NaBa2BrO6 (Fm-3m) | DFT (r2SCAN) | shear modulus 55 GPa | Young's modulus 137 GPa
LaPdAgZn (R3m) | DFT (r2SCAN) | shear modulus 26.3 GPa | Young's modulus 70.8 GPa | Poisson ratio 0.35 | density 8.04 g/cm³ | hydrostatic bulk modulus 75.7 GPa | universal anisotropy index 0.13
Ca5Mo2N7 (P-1) | r²SCAN + spin-orbit coupling (remark: The undoped crystal's own electrons and holes change the coefficient by 10 μV/K or more up to 10¹⁸ per cm³ at 900 K, and the second set's often at heavier doping and lower temperature too. Those values hang on the gap, and on giving electrons and holes the same relaxation time. r2SCAN usually makes a gap too narrow. HSE06 gives these bands a gap of 2.20 eV; The holes are so heavy that they may hop rather than move in bands, which the calculation assumes) | undoped conductivity over relaxation time (900 K) 0.00068 ×10¹⁸ per Ω m s
LaYCo2Ge2Si4 (Amm2) | hybrid DFT (HSE06) | lowest optical phonon at the zone centre (negative if imaginary) 101.0 cm⁻¹
K2NiVS4 (Fddd) | DFT (r2SCAN) | hole mass (along a) 1.7 m_e | hole mass (along b) 7.4 m_e | hole mass (along c) 20 m_e
K2SnI2Br2 (C2/m) | hybrid DFT (HSE06) | calculated least direct gap 2.94 eV | calculated band gap with spin-orbit coupling 2.68 eV | calculated least direct gap with spin-orbit coupling 2.82 eV
CaNbVO6 (P-31c), holes | HSE06 + spin-orbit coupling | highest power factor over relaxation time (300 K) 21 ×10¹⁰ W/(m K² s) | highest power factor over relaxation time (600 K) 30 ×10¹⁰ W/(m K² s) | highest power factor over relaxation time (900 K) 33 ×10¹⁰ W/(m K² s)
C11H11FN2OS (P-1) | r²SCAN+rVV10 | electron mass (at 3° from a) 2.3 m_e | electron mass (at 9° from b) 5.4 m_e
FeCo2Ni5 (P2/m) | DFT (LDA) | calculated band gap 0.00 eV
Sr2Pd5Zn4 (Fmmm) | DFT (r2SCAN) | plasma frequency 4.42 eV | rms Fermi velocity 6.48 ×10⁵ m/s | resistivity times mean free path 17.9 ×10⁻¹⁶ Ω m² | lowest plasma frequency 3.34 eV | highest plasma frequency 6.01 eV | resistivity times mean free path along best axis 11.0 ×10⁻¹⁶ Ω m²
CuPS3 (P42/mnm), calculated at 600 K | DFT (r2SCAN) | lattice thermal conductivity (a) 1.4 W/(m K) | lattice thermal conductivity (b) 1.4 W/(m K) | lattice thermal conductivity (c) 1.7 W/(m K)
cubic GaAs(110) covered by cubic Cu3TaTe4(100) | r²SCAN+rVV10 | work of separation 0.505 J/m² | shortest distance across 2.32 Å | interface dipole 0.234 eV
Ga2SbTe4 (P4/nnc) | r²SCAN+rVV10 | energy of formation -0.30 eV per atom
Y3MnS6 (Cmc21) | r²SCAN shifted to the HSE06 gap | calculated onset above band gap 0.04 eV | onset of direct absorption at 10 per μm 1.43 eV | direct absorption at 589 nm 12 per μm | efficiency of an ideal solar cell 0.5 μm thick by direct absorption 24.7 %
LaHg3 (P63/mmc) | DFT (r2SCAN) | volume 25.9 Å³ per atom
RbIn2SnBr5 (Cmc21) | r²SCAN+rVV10 | calculated band gap 2.11 eV
La2AgBi (P4/mmm), neutral Ag_{La}, 32-atom simulation cell | hybrid DFT (HSE06) | density of states within about 0.4 eV of the Fermi level 0.649 states/eV per atom
LaBiO2Cl2 (P4mm) | DFT (r2SCAN) | electrons per atom (filled shells, La 5d) 1.2 | band centre from the valence band top (filled shells, La 5d) -2.36 eV | electrons per atom (filled shells, La 4f) 0.2 | band centre from the valence band top (filled shells, La 4f) -1.47 eV | electrons per atom (filled shells, Bi 6s) 1.8 | band centre from the valence band top (filled shells, Bi 6s) -7.91 eV
CaGeO3 perovskite (Pnma), interstitial Ge | r²SCAN with HSE06 band edges (remark: further charges may be stable) | zero phonon line (hole capture at charge +2) 2.18 eV | relaxation energy (hole capture at charge +2) 1.23 eV | mean phonon energy (hole capture at charge +2) 62 meV | lower bound on the Huang Rhys factor (hole capture at charge +2) 19.9 | emission peak if radiative (hole capture at charge +2) 0.96 eV
LaNi2Ga2 (I4/mmm), on the lattice of LaAg2Ga2 | DFT (PBEsol) | lowest optical phonon at the zone centre (negative if imaginary) -33.02 cm⁻¹
TaPd2 (Immm), under uniaxial strain of -0.75% in the [001] direction | DFT (PBEsol) | lowest optical phonon at the zone centre (negative if imaginary) 120.5 cm⁻¹
C5H9NO6S (P-1), -1.5% uniaxial strain along [001] | PET-OMAD-S+D3(BJ) (machine-learned potential) | energy relative to the unstrained cell 0.183 meV/atom | uniaxial stress, positive in tension -0.431 GPa
MgLaAgSi2 (I-4m2) | DFT (r2SCAN) (remark: doubtful) | Drude plasma energy (mean over directions) 3.162 eV | Drude plasma energy (in the basal plane) 3.092 eV
YTaO4 (Cmc21) | r²SCAN shifted to the HSE06 gap | refractive index at 589 nm (along a) 2.09 | refractive index at 589 nm (along b) 2.09 | refractive index at 589 nm (along c) 2.06
ZrCrAs (P-62m) | DFT (r2SCAN) | volume 16.8 Å³ per atom
Ba3Ga4O9 (P-1), holes | HSE06 + spin-orbit coupling (remark: The holes are so heavy that they may hop rather than move in bands, which the calculation assumes) | Seebeck coefficient at 600 K (doping 1e+18 per cm³) 794 μV/K | Seebeck coefficient at 600 K (doping 1e+19 per cm³) 596 μV/K | Seebeck coefficient at 600 K (doping 1e+20 per cm³) 397 μV/K | Seebeck coefficient at 600 K (doping 1e+21 per cm³) 201 μV/K
Ru7IrB16(210) surface (Pmm2) | DFT (r2SCAN) | work function 5.30 eV
VPt3S3Se5 (Cm), free-standing 2D crystal, 2 monolayers | r²SCAN+D3(BJ) | cleavage energy 0.45 J/m²
NaCaGd2Y3O5Br2Cl4 (Cm) | DFT (r2SCAN) | density 4.28 g/cm³ | energy above competing phases 54 meV/atom | cohesive energy 5.53 eV/atom
ZrF4 (C2/c) | DFT (r2SCAN) | energy above hull 6 meV/atom | cohesive energy 5.88 eV/atom | density 4.53 g/cm³ [experiment: cohesive energy 5.85 eV per atom (heats of formation), density 4.6 g/cm³ (289 K)]
MnGeTeO6 (P321) | HSE06+D3 | energy of formation -1.56 eV per atom
PuRh3 (Pm-3m), biaxial ε∥ = +3.6%, (111) plane | DFT (r2SCAN) | volume 16.2 Å³ per atom [experiment: unstrained PuRh3 (Pm-3m): volume 16.51 Å³/atom (diffraction)]